| crystal | space group | case | functional | result | measured |
|---|---|---|---|---|---|
| CaCu3Pt4O12 | Im-3 | - | r2SCAN with the gap of HSE06, with independent particles | film extinction coefficient at 193 nm 1.48; film RI at 193 nm 2.01 | - |
| Ti2NbGe2 | P4/mbm | (100) surface, 10.2 Å film | DFT (r2SCAN) | work function φ 4.15 eV | - |
| tetragonal La2FePt3As4 | P-4m2 | - | DFT (r2SCAN) | average Bader volume of La 21.3 Å3; average Bader volume of Fe 14.0 Å3; average Bader volume of Pt 21.7 Å3; average Bader volume of As 18.4 Å3 | - |
| TiFe | Pm-3m | - | BLYP | mean atomic volume 13.3 Å³/atom | volume = 13.18 Å³/atom (diffraction) |